First-principles data

We ran r2SCAN on Y₃TaRu₄ [No. 123] and found that its average interband ε₂ between 800 and 2500 nm is 29.

When SrNpTiO₆ [No. 163] is calculated with r2SCAN, the density of states effective mass for electrons is 16 m_0, the effective DOS Nc (T = 300 K) is 1.7e+21 cm^-3, the energy of the next same-spin conduction band above the lowest conduction band is 0.00 eV, the spin splitting between the conduction band edges is 0.12 eV, the hole DOS effective mass is 29 m_0 and the valence-band effective DOS at 300 K is 4e+21 cm^-3.

We ran r2SCAN+rVV10 on BaAg₂HfSe₄ [No. 23] and found that its computed SOC-corrected minimum direct gap is 1.34 eV.

When RbZrTi₄NbSi₁₀As₂ [No. 25] is calculated with r2SCAN, the compression modulus is 103 GPa.

We ran HSE06 on HfV5 [Cmmm] and found that its V/N is 14.7 Å^3/atom.

We ran HSE06 on In₆WO₁₂ [No. 148] (+0.8% biaxial strain in the (10-10) plane) and found that its cell parameter along the c axis is 9.020 Å, its crystallographic density Dx is 7.499 g/cc, its ⟨dNN⟩ is 2.018 Å, its min. In–1NN distance is 2.067 Å, its distance from In to its farthest first-shell neighbor is 2.306 Å and its out-of-plane strain normal to (101̄0) is -0.832 %. Experimentally, unstrained In6WO12 (R-3) has a = 9.472, c = 8.939 Å (diffraction).

We ran r2SCAN on FeNi₁₄Rh [No. 38] and found that its ħω_p is 5.08 eV, its r.m.s. Fermi speed is 3.28 ×10⁵ m/s, its ρ0λ product is 8.84 ×10⁻¹⁶ Ω m², its minimum unscreened plasma frequency is 4.67 eV, its Drude plasma energy (maximum over directions) is 5.34 eV and its resistivity × MFP along the best axis is 7.78 ×10⁻¹⁶ Ω m².

We ran r2SCAN+U on Tl₂SrPuCl₈ [No. 2] and found that its V/N is 34.6 Å^3/atom.

We ran r2SCAN+rVV10 on Ba3Sb2Se7 [C2/c] and found that its rate of change of the band gap with pressure is -68.0 meV/GPa, its computed V(dE_g/dV) is 1.67 eV, its computed volume deformation potential of the minimum direct band gap is 1.42 eV and its K is 24.6 GPa.

When SrAgGaF₆ [No. 163] is calculated with HSE06, the high-frequency dielectric constant is 2.24, the optical index n is 1.50, the n_max − n_min is 0.040, the below-bandgap Fresnel reflectance is 0.039 and the αe is 9.12 Å³ per formula unit.

We ran r2SCAN on ZnV2S4 [Ima2] and found that its log-log slope of magnetic moment versus volume is 0.30 and its K is 93.9 GPa.

We ran r2SCAN on Cs₂K₄Mg₂O₅ [No. 12] and found that its ΔEf is -1.66 eV per atom.